{"compound": "Rh4Ir5", "space_group": "I4/mmm", "method": "r²SCAN", "calculated energy band gap [eV]": 0.00}
{"compound": "Ni5GaP", "space_group": "P4/mmm, no. 123", "method": "r²SCAN", "mean atomic volume [Å³ per atom]": 11.2}
{"compound": "Sr2AlSi", "space_group": "Amm2, no. 38", "method": "r²SCAN", "C44 [GPa]": 26.6, "C55 [GPa]": 27.7, "C66 [GPa]": 37.6}
{"compound": "HfTi2Ni3PdAs4", "space_group": "Pm, no. 6", "method": "r²SCAN", "√⟨u²⟩ per Cartesian component for Hf at 298 K [Å]": 0.066, "√⟨u²⟩ per Cartesian component for Ti at 298 K [Å]": 0.072, "√⟨u²⟩ per Cartesian component for Ni at 298 K [Å]": 0.078, "√⟨u²⟩ per Cartesian component for Pd at 298 K [Å]": 0.078, "√⟨u²⟩ per Cartesian component for As at 298 K [Å]": 0.071}
{"compound": "InGaZnO4", "space_group": "P2/m, no. 10", "system": "missing In atom paired with substitutional Li on the Zn site (v_In–Li_Zn), compositionally ordered alloy", "method": "HSE", "remark": "Li_Zn–v_In(0) can rearrange into a lower defect; the host may rearrange around Li_Zn–v_In(0); Li_Zn–v_In can rearrange into a lower defect", "net spin moment at charge 0 [μ_B]": 2}
{"compound": "SrAlSiN3", "space_group": "P21, no. 4", "system": "free holes", "method": "HSE06+SOC", "S (900 K, doping 1e+18 cm⁻³) [uV/K]": 672, "S (900 K, doping 1e+19 cm⁻³) [uV/K]": 475, "S (900 K, doping 1e+20 cm⁻³) [uV/K]": 281, "S (900 K, doping 1e+21 cm⁻³) [uV/K]": 118}
{"compound": "ScCoNiIn", "space_group": "F-43m, no. 216", "method": "r²SCAN", "C11 [GPa]": 192, "C12 [GPa]": 87.6, "C44 [GPa]": 91.5}
{"compound": "Zr2CuB2", "space_group": "Cmmm", "method": "PET-OMAD-S (machine-learned potential)", "wavenumber of the lowest-lying optical phonon at the Brillouin zone centre (negative if imaginary) [1/cm]": 129.4}
{"compound": "Mn2PdO6", "space_group": "C2/m, no. 12", "system": "T/K = 300", "method": "r²SCAN+U+rVV10", "phonon thermal conductivity [W/mK]": 100, "isotope-pure lattice thermal conductivity (LTC) [W/mK]": 110, "lattice thermal conductivity at a grain size of 100 nm [W/mK]": 45, "lattice thermal diffusivity (D_lat) [mm²/s]": 39, "volumetric specific heat at constant volume [MJ/(m³ K)]": 2.66, "C_v-weighted anharmonic phonon linewidth as % of frequency": 0.29}
{"compound": "CaBiSc2O6", "space_group": "R3, no. 146", "method": "r²SCAN", "basal-plane hole effective mass [m_0]": 6.9, "hole eff. mass (c direction) [m_0]": 36}
{"compound": "HfAuAl", "space_group": "P-6m2, no. 187", "method": "r²SCAN", "enthalpy of formation [eV/atom]": -0.61}
{"compound": "K4AuHCl2", "space_group": "P2/m", "method": "r²SCAN+rVV10", "distance between the nearest potassium and chlorine atoms [Å]": 3.05, "distance between the nearest potassium and hydrogen atoms [Å]": 3.05, "distance between the nearest potassium and gold atoms [Å]": 3.18}
{"compound": "Na4OBr2", "space_group": "I4/mmm", "method": "r²SCAN", "static dielectric constant κ": 8.2}
{"compound": "Mg5Ni2O8", "space_group": "P-3m1, no. 164", "method": "r²SCAN", "magnetization M [Bohr magnetons per atom]": 0.00}
{"compound": "Sc5NbCo6", "space_group": "Immm, no. 71", "method": "r²SCAN", "log-log slope of magnetic moment versus volume": 1.77, "hydrostatic bulk modulus [GPa]": 117}
{"compound": "ScSn3", "space_group": "Cmcm, no. 63", "method": "r²SCAN", "⟨q_Bader⟩(Sc) [e]": 1.43, "⟨q_Bader⟩(Sn) [e]": -0.48}
{"compound": "Bi2S3", "space_group": "R-3m, no. 166", "method": "r²SCAN and r²SCAN+rVV10", "highest polar longitudinal optical phonon frequency [1/cm]": 264}
{"compound": "tetragonal BiOCl (001) on cubic Cu3NbSe4 (100)", "method": "r²SCAN+rVV10 with HSE06 band edges", "VBO (BiOCl − Cu3NbSe4) [eV]": -2.70, "CBO (BiOCl − Cu3NbSe4) [eV]": -1.48}
{"compound": "BaYAgF6", "space_group": "P-31c, no. 163", "method": "r²SCAN", "strongest infrared line wavenumber [1/cm]": 370, "intensity of the strongest infrared line [km/mol]": 783, "sum of infrared (IR) band intensities [km/mol]": 2224, "highest polar longitudinal optical phonon frequency [1/cm]": 459}
{"compound": "HfTeHBr", "space_group": "R3m, no. 160", "method": "MACE-MPA-0+D3(BJ) (machine-learned potential)", "enthalpy of formation [eV/atom]": -1.06}
{"compound": "Ag2Hg7P8Br6", "space_group": "C2/m, no. 12", "method": "r²SCAN", "linear pressure coefficient of E_g [meV/GPa]": 10.4, "calculated dE_g/d ln V [eV]": -0.53, "calculated direct band gap deformation potential ∂E_g,dir/∂ln V [eV]": 0.55, "hydrostatic bulk modulus [GPa]": 50.8}
{"compound": "CeCo3B2", "space_group": "P6/mmm", "method": "r²SCAN", "site-resolved magnetic moment (Ce) [μ_B]": 0.54}
{"compound": "Ti33.33O66.67 glass", "system": "N in an interstitial position (N_i), avg. over sites", "method": "HSE", "remark": "this method failed its lab check; a learned potential made the glass", "trap level E_t − E_v (-3/0) [eV]": 3.04, "trap depth E_c − E_t (-3/0) [eV]": 1.20}
{"compound": "C16H8F8I4S2", "space_group": "P-1, no. 2", "measured": "volume 15.08 Å³/atom (293 K, diffraction)", "method": "r²SCAN+rVV10", "mean atomic volume [Å³ per atom]": 14.3}
{"compound": "PdSn3", "space_group": "Cmcm, no. 63", "method": "r²SCAN", "calculated energy band gap [eV]": 0.00}
{"compound": "Al5Ga3Sb4As4", "space_group": "Cm, no. 8", "method": "LDA", "remark": "doubtful: it includes the strain energy of another functional's geometry", "enthalpy of formation [eV/atom]": -0.09}
{"compound": "ScPd2Cu", "space_group": "P4/mmm, no. 123", "method": "r²SCAN", "unscreened plasma energy of the conduction electrons [eV]": 2.79, "position of the lowest plasmon resonance [eV]": 9.49, "total solar absorptance of an opaque surface [%]": 42, "VLT (10 nm film) [%]": 13, "hyperbolic spectral bandwidth Δ(ħω) [eV]": 0.00, "interband ε_2 averaged over 800–2500 nm": 25}
{"compound": "LaRh2Ga5", "space_group": "Immm, no. 71", "method": "r²SCAN", "unscreened plasma energy of the conduction electrons [eV]": 4.80, "minimum unscreened plasma energy over polarizations [eV]": 3.95, "position of the lowest plasmon resonance [eV]": 13.87, "plasmonic figure of merit −ε′/ε″ at 633 nm": 0.17, "total solar absorptance of an opaque surface [%]": 40, "VLT (10 nm film) [%]": 27}
{"compound": "K3NpCl6", "space_group": "R-3, no. 148", "method": "HSE", "calculated minimum vertical gap between the valence and conduction bands [eV]": 3.82}
{"compound": "BiTeI", "space_group": "P3m1, no. 156", "method": "r²SCAN+rVV10", "phonon free energy at 50 K [meV atom⁻¹]": 12, "phonon free energy at 100 K [meV atom⁻¹]": 2, "phonon free energy at 200 K [meV atom⁻¹]": -34, "phonon free energy at 298 K [meV atom⁻¹]": -82, "phonon free energy at 600 K [meV atom⁻¹]": -273, "phonon free energy at 1000 K [meV atom⁻¹]": -588}
{"compound": "YPd4Ga2", "space_group": "P42/mnm, no. 136", "method": "r²SCAN", "EFG V_zz (Y) [×10²¹ V/m²]": 3.48, "η of the EFG at Y": 0.04, "EFG V_zz (Pd) [×10²¹ V/m²]": -4.31, "η of the EFG at Pd": 0.14, "magnitude of the Pd quadrupole coupling constant [MHz]": 68.9, "maximum palladium nuclear quadrupole resonance (NQR) frequency [MHz]": 20.6}
{"compound": "Pm-3m KMgF3(100) on I4/mcm SrS2(001)", "method": "r²SCAN+rVV10", "work of separation (WoS) [J/m2]": 0.344, "closest atomic contact across the interface [Å]": 2.78, "dipole-induced potential shift at the interface [eV]": 0.386}